Simulation summary

With r²SCAN, we obtain for half-Heusler LuNiBi a CV,m at 50 K of 30.6 J/(mol K), a CV,m at 100 K of 56.7 J/(mol K), a CV,m at 200 K of 69.6 J/(mol K), a CV,m at 298 K of 72.3 J/(mol K), a CV,m at 600 K of 74.1 J/(mol K) and a CV,m at 1000 K of 74.7 J/(mol K). Calculations on Ca1 Cu3 O6 Sr2 (space group #123) with r2SCAN+U yield a formation energy relative to the convex hull of 90 meV/atom, a density of states at the Fermi level of 0.25 per eV per atom, a band value of the electronic specific heat coefficient of 7.0 mJ/(mol K²) and a theoretical density of 5.07 g/cm^3. With r2SCAN+rVV10, we obtain for Bi3 Ca1 Mg3 (space group #148) a formation energy relative to the convex hull of 107 meV/atom, an energy of cohesion of 2.65 eV per atom, a density of states at the Fermi level of 0.49 per eV per atom, a band value of the electronic specific heat coefficient of 8.12 mJ/(mol K²), a theoretical density of 5.65 g/cm^3 and a formation energy E_f calculated with spin–orbit coupling (SOC) of -0.480 eV per atom. Calculations on Al2 Ni1 Ru4 Ta1 (space group #166) with PBEsol+DMFT yield a Sommerfeld constant of 10.792 mJ/(mol K²). Calculations on SrZr4(AsO4)6 (space group R-3) with r²SCAN yield a CV,m at 50 K of 126 J/(mol K), a CV,m at 100 K of 294 J/(mol K), a CV,m at 200 K of 514 J/(mol K), a CV,m at 298 K of 634 J/(mol K), a CV,m at 600 K of 788 J/(mol K) and a CV,m at 1000 K of 840 J/(mol K). Calculations on Cu1 O1 Sc3 (space group #63) with r²SCAN yield a formation energy relative to the convex hull of 60 meV/atom, an energy of cohesion of 5.18 eV per atom, a density of states at the Fermi level of 0.93 per eV per atom, a band value of the electronic specific heat coefficient of 10.95 mJ/(mol K²) and a theoretical density of 4.44 g/cm^3. Calculations on Fe2 La3 O10 (space group #12) with r²SCAN yield a formation energy relative to the convex hull of 41 meV/atom, an energy of cohesion of 5.77 eV per atom, a density of states at the Fermi level of 0.23 per eV per atom, a band value of the electronic specific heat coefficient of 8.2 mJ/(mol K²) and a theoretical density of 5.97 g/cm^3. Calculations on Ge3 Ti1 (space group #11) with PET-MAD, harmonic, on a structure that the potential relaxed and DFT didn't yield an upper-to-lower edge frequency ratio of the lowest phonon band gap (machine-learning potential, 1 if no gap) of 1, a zero-point vibrational energy (ZPVE) from a machine-learning interatomic potential of 35.0 meV/atom and a vibrational entropy at 298 K from a machine-learning potential of 124.4 J/(mol K). Calculations on Au1 La1 Tl2 (space group #139) with r2SCAN, harmonic yield an upper-to-lower edge frequency ratio of the lowest phonon band gap (r2SCAN, 1 if no gap) of 1.34, a zero-point energy EZP from r2SCAN phonons of 12.1 meV/atom and a lattice vibrational entropy (r2SCAN, T = 298 K) of 225.6 J/(mol K). Calculations on B4 Mo5 V1 (space group #83) with r²SCAN yield a formation energy relative to the convex hull of 13 meV/atom, an energy of cohesion of 6.27 eV per atom, a density of states at the Fermi level of 0.44 per eV per atom, a band value of the electronic specific heat coefficient of 10.4 mJ/(mol K²) and a theoretical density of 8.61 g/cm^3. Calculations on ZrTiPt (space group P4/nmm) with PBEsol+DMFT yield a Sommerfeld constant of 4.419 mJ/(mol K²). Calculations on Cr1 Fe1 Rh14 (space group #123) with r²SCAN yield a formation energy relative to the convex hull of 14 meV/atom, an energy of cohesion of 5.33 eV per atom, a density of states at the Fermi level of 1.12 per eV per atom, a band value of the electronic specific heat coefficient of 42.1 mJ/(mol K²) and a theoretical density of 11.8 g/cm^3. With r²SCAN, we obtain for Cr1 Li1 N2 (space group #33) a formation energy relative to the convex hull of 119 meV/atom, an energy of cohesion of 4.26 eV per atom, a density of states at the Fermi level of 0.28 per eV per atom, a band value of the electronic specific heat coefficient of 2.60 mJ/(mol K²) and a theoretical density of 3.30 g/cm^3. Calculations on C15 Fe5 La12 (space group #189) with r²SCAN yield a formation energy relative to the convex hull of 6 meV/atom, an energy of cohesion of 6.03 eV per atom, a density of states at the Fermi level of 0.21 per eV per atom, a band value of the electronic specific heat coefficient of 15.7 mJ/(mol K²) and a theoretical density of 6.28 g/cm^3. Calculations on schafarzikite-type NiSb2O4 with r2SCAN+U yield a phonon contribution to the entropy (T = 50 K) of 16.8 J/(mol K), a phonon contribution to the entropy (T = 100 K) of 50.4 J/(mol K), a phonon contribution to the entropy (T = 200 K) of 112.7 J/(mol K), a phonon contribution to the entropy (T = 298 K) of 163.1 J/(mol K), a phonon contribution to the entropy (T = 600 K) of 270.2 J/(mol K) and a phonon contribution to the entropy (T = 1000 K) of 355.6 J/(mol K). With r2SCAN+rVV10, we obtain for Pd1 Pt1 Te1 (space group #12) a formation energy relative to the convex hull of 111 meV/atom, an energy of cohesion of 4.54 eV per atom, a density of states at the Fermi level of 0.44 per eV per atom, a band value of the electronic specific heat coefficient of 3.09 mJ/(mol K²), a theoretical density of 11.16 g/cm^3 and a formation energy E_f calculated with spin–orbit coupling (SOC) of -0.159 eV per atom. Calculations on Hf2NbAl (space group P4/mmm) with r2SCAN, harmonic, at constant volume yield a harmonic heat capacity at 298 K by r2SCAN of 94.4 J/(mol K). With PBEsol+DMFT, we obtain for Lu2HfIr3Co3In3 (space group Imm2) (remark: not the ground state) a Sommerfeld constant of 61.19 mJ/(mol K²). With r2SCAN+rVV10, we obtain for Cr1 F1 Te2 (space group #166) a formation energy relative to the convex hull of 596 meV/atom, an energy of cohesion of 3.05 eV per atom, a density of states at the Fermi level of 0.40 per eV per atom, a band value of the electronic specific heat coefficient of 3.76 mJ/(mol K²), a theoretical density of 5.21 g/cm^3 and a formation energy E_f calculated with spin–orbit coupling (SOC) of -0.641 eV per atom. Calculations on Ir1 Rh3 (space group #65) with r²SCAN yield a formation energy relative to the convex hull of 6 meV/atom, an energy of cohesion of 5.88 eV per atom, a density of states at the Fermi level of 1.16 per eV per atom, a band value of the electronic specific heat coefficient of 10.96 mJ/(mol K²), a theoretical density of 15.04 g/cm^3 and a formation energy E_f calculated with spin–orbit coupling (SOC) of -0.023 eV per atom. Calculations on As1 B6 P5 (space group #21) with r2SCAN, harmonic yield an upper-to-lower edge frequency ratio of the lowest phonon band gap (r2SCAN, 1 if no gap) of 1.29, a zero-point energy EZP from r2SCAN phonons of 98.9 meV/atom and a lattice vibrational entropy (r2SCAN, T = 298 K) of 127 J/(mol K). Calculations on CaF2 (space group Fm-3m) with GGA-PBEsol yield a mean coefficient of linear thermal expansion at room temperature of 18.27 ppm/K, a mode-averaged Grüneisen parameter at room temperature of 1.760, an isobaric heat capacity at room temperature of 67.53 J/(mol K) and an absolute entropy at 298.15 K of 68.76 J/(mol K). When it is measured, the linear thermal expansion coefficient is 19 10⁻⁶/K (fluorite, 273 to 373 K), the Grüneisen parameter is 1.83 (298 K), the heat capacity is 66.3 J/(mol K) (300 K) and the standard entropy is 68.9 J/(mol K) (fluorite, 298 K). Calculations on C3 N1 Ti4 (space group #166) with r²SCAN yield a formation energy relative to the convex hull of 6 meV/atom, an energy of cohesion of 7.04 eV per atom, a density of states at the Fermi level of 0.18 per eV per atom, a band value of the electronic specific heat coefficient of 3.36 mJ/(mol K²) and a theoretical density of 5.03 g/cm^3. With r²SCAN, we obtain for Al8 Ce1 Fe4 (space group #139) a formation energy relative to the convex hull of 0.0 meV/atom, an energy of cohesion of 4.31 eV per atom, a density of states at the Fermi level of 0.53 per eV per atom, a band value of the electronic specific heat coefficient of 16.1 mJ/(mol K²) and a theoretical density of 4.99 g/cm^3.